Calculated properties

According to DFT-HSE06, CrSiTe3 (space group R-3) has a calculated band gap of 0.84 eV. As measured, it has a band gap of 0.4 eV (layered rhombohedral R-3, single crystal, 300 K, UV-visible absorption).
According to r2SCAN50, TiS$_{3}$ (space group P2$_{1}$/m) (sheared by +4.5% between the [010] and [001] axes) has a calculated band gap of 3.51 eV. In experiments on unstrained TiS3 (P21/m), the band gap is 0.9 eV (77 K, photocurrent spectroscopy).
According to DFT-HSE06, Ga4N3P (space group Cm) has a calculated band gap of 0.50 eV.
According to HSEsol, ordered AgGaS$_{0.5}$Te$_{1.5}$ (space group P3m1) (same cell size and shape as In$_{2}$Ga$_{2}$STe$_{3}$) has a calculated band gap of 0.00 eV.
According to DFT-r2SCAN, BaGa$_{5}$Si$_{3}$ (space group P2$_{1}$/m) has a calculated band gap of 0.00 eV.
According to DFT-HSE06, ZrTeSe2 (space group P21/m) has a calculated band gap of 0.32 eV.
At the DFT (LDA) level, Sr$_{3}$Sc$_{2}$O$_{5}$Te (space group P4/mmm) shows a calculated band gap of 2.29 eV.
According to DFT-r2SCAN, V$_{2}$CoPd$_{6}$ (space group Fmmm) has a calculated band gap of 0.00 eV.
According to DFT-HSE06, AgPuBr$_{6}$ (space group C2/m) has a calculated band gap of 0.91 eV.
According to DFT-HSE06, K$_{2}$Ge(OH)$_{6}$ (space group R$\bar{3}$) has a calculated band gap of 6.27 eV.
At the DFT-HSE06 level, Na$_{2}$Ag$_{2}$NiCl$_{6}$ (space group C2/m) shows a calculated band gap of 3.58 eV.
According to MS-PBEl, a thin (010)-oriented layer of PtCoGe (roughly 9 angstroms thick, using the ordered phase's crystallographic axes) has a calculated band gap of 0.00 eV.
At the DFT-PBEsol level, Mg$_{4}$Au$_{3}$Pb (space group R$\bar{3}$m) shows a calculated band gap of 0.00 eV.
At the DD-r2SCANH with spin-orbit coupling level, Tl6SeI4 (space group P4/mnc) (on the r2SCAN+rVV10 structure) shows a calculated band gap of 2.05 eV. Measurements on it find a band gap of 1.86 eV (tetragonal, direct).
According to DFT-r2SCAN, MnNiAs (space group P6$_{3}$mc) has a calculated band gap of 0.00 eV.
At the DFT-r2SCAN level, ZrAl (space group P4/mmm) shows a calculated band gap of 0.00 eV. Experiment gives ZrAl (Cmcm) a band gap of 0 eV (metallic, no gap).
At the DFT-HSE06 level, NdYNBr$_{3}$ (space group C2/m) (remark: 4f levels left out) shows a calculated band gap of 2.79 eV.
According to DFT-HSE06, Mn$_{2}$S$_{3}$ (space group R$\bar{3}$c) (-0.5% (0001) biaxial strain) has a calculated band gap of 0.00 eV.
According to HISS+SOC, YInSc$_{2}$Te$_{2}$ (space group P4mm) (+0.8% (001) biaxial strain) has a calculated band gap of 0.00 eV.
At the DFT-HSE06 level, Zr$_{3}$Te$_{4}$Se$_{2}$ (space group Cm) shows a calculated band gap of 0.00 eV.
According to r2SCAN+D3(BJ), N$_{2}$O (space group Pnma) (at 4 gigapascals) has a calculated band gap of 5.95 eV.
At the DFT (LDA) level, half-Heusler LiCdSb shows a calculated band gap of 0.36 eV.
According to DFT-HSE06, TlSrPuBr$_{6}$ (space group P$\bar{3}$1c) has a calculated band gap of 3.35 eV.
According to DFT-HSE06, ordered CuS$_{0.5}$Te$_{0.5}$ (space group P$\bar{4}$m2) (+1.6% (100) biaxial strain) has a calculated band gap of 0.00 eV.
At the MS2 level, zinc-blende BP (space group F-43m) shows a calculated band gap of 1.71 eV. Experiment gives it a band gap of 2.0 eV (298 K).
According to DFT-HSE06, BaCu$_{3}$Te$_{3}$ (space group P6$_{3}$/m) has a calculated band gap of 0.00 eV.
According to DFT-HSE06, TlCdInI2Br4 (space group C2) has a calculated band gap of 3.09 eV.
At the DFT-r2SCAN level, TaCu$_{2}$In (space group Fm$\bar{3}$m) (+3% equibiaxial strain in (110), other strain components zero) shows a calculated band gap of 0.00 eV.
According to DFT-HSE06, the (110) surface of ordered In$_{0.5}$Al$_{0.5}$S (space group C2/m) (5.1 Å thick film) has a calculated band gap of 3.33 eV.
At the DFT-HSE06 level, AuInTe$_{2}$ (space group P$\bar{1}$) shows a calculated band gap of 0.74 eV.
At the DFT-r2SCAN level, Pt$_{2}$Cu$_{3}$Ga (space group C2/c) shows a calculated band gap of 0.00 eV.
According to LAK, wakefieldite (YVO$_{4}$) has a calculated band gap of 3.39 eV. Experimentally, YVO4 (I41/amd) has a band gap of 3.78 eV (optical absorption).